DFT results

With r2SCAN, we obtain for the (21-30) surface of CuBa6Sb2 (space group P-62m) (remark: perhaps lowered by a distortion) a surface energy of 0.35 J m⁻².

Calculations on CsCl-type tin monotelluride with optPBE-vdW yield a V/N of 30.4 Å³/atom. When SnTe (Fm-3m) is measured, the volume is 31.11 Å³/atom (diffraction).

Calculations on MnCeTlS3 (space group Pnma) with r2SCAN yield a zz component of the Tl electric-field-gradient tensor in its principal axis system of -5.42 ×10²¹ V/m², a η of the EFG at Tl of 0.26, a zz component of the Mn electric-field-gradient tensor in its principal axis system of 4.54 ×10²¹ V/m², a η of the EFG at Mn of 0.21, a Mn quadrupolar coupling constant CQ (absolute value) of 36.2 MHz and a highest Mn NQR frequency of 10.8 MHz.

Calculations on Nb4MoSn2Si (space group I4/mcm) with r2SCAN yield an ε2 at 0.5 eV excluding the intraband (Drude) term of 72, an ε2 at 0.75 eV excluding the intraband (Drude) term of 44, an ε2 at 1 eV excluding the intraband (Drude) term of 43, an ε2 at 1.25 eV excluding the intraband (Drude) term of 41, an ε2 at 1.5 eV excluding the intraband (Drude) term of 32 and an ε2 at 2 eV excluding the intraband (Drude) term of 25.

With r2SCAN, we obtain for SnEu2O4 (space group Pbam) a volume magnetization μ0M of 1.59 T and a spin polarisation P(EF) of 92 %.

Calculations on Pu2BaO6 (space group P-31m) with HSE06 yield a computed minimum direct energy gap of 2.38 eV.

With r2SCAN, we obtain for Na2PdS2 (space group Cmc21) (at 300 K) a median velocity of phonons carrying heat along the worst-conducting direction of 1.5 km/s and a median lifetime of heat-carrying phonons along the direction of lowest thermal conductivity of 6.4 ps.

With PBEsol, we obtain for GaPtLaSi (space group Cmcm) a V/N of 20.1 Å³/atom.